Within HSE06 hybrid DFT, Ag₆CaGe₂ (P4/mmm) (using the CaAg₆Sn₂ cell parameters) is found to have a bulk modulus of 39 GPa.
Within r²SCAN+U+rVV10, chalcophanite (ZnMn₃O₇·3H₂O) is found to have a bulk modulus of 93 GPa.
Within r2SCAN meta-GGA, Mg6Ir2Au (P-3m1) is found to have a bulk modulus of 89 GPa.
MoCr2C (Cmcm) was studied in r2SCAN meta-GGA, where its bulk modulus equals 321 GPa.
Within r2SCAN meta-GGA, LiGaRh4O8 (F-43m) is found to have a bulk modulus of 174 GPa.
Within DFT (PBEsol), AgAuIn₂Ni (P3m1) is found to have a bulk modulus of 105 GPa.
Within r2SCAN meta-GGA, TeTi₅ (Cmmm) is found to have a bulk modulus of 107 GPa.
Within r²SCAN+U, scheelite-type gadolinium vanadate is found to have a bulk modulus of 151 GPa. Experimentally, GdVO4 (I41/amd) has a bulk modulus of 114.6 GPa (powder, ultrasonic measurements).
CoTa (P4/mmm) was studied in HSE12s (remark: doubtful: a missing or small moment may come from starting with too little spin, or none), where its bulk modulus equals 222 GPa.
Cu₂GeSeTe₂ (Imm2) was studied in r²SCAN+rVV10, where its bulk modulus equals 62 GPa.
Within MACE-MPA-0 (machine-learned potential), SrCaAgSb (F-43m) is found to have a bulk modulus of 33 GPa.
C₁₅H₁₂ClN₃O (P1̄) was studied in r²SCAN+rVV10, where its bulk modulus equals 14 GPa.
Within r2SCAN meta-GGA, Er₂FeSi₂ (C2/m) is found to have a bulk modulus of 100 GPa.
Within DFT (PBEsol), Ca₆O₂Se₃ (C2/m) is found to have a bulk modulus of 52 GPa.
Within r2SCAN meta-GGA, N₅NbY₄ (C2/m) is found to have a bulk modulus of 191 GPa.
Al₇O₄₈PdW₁₂ (P1) was studied in r2SCAN meta-GGA, where its bulk modulus equals 35 GPa.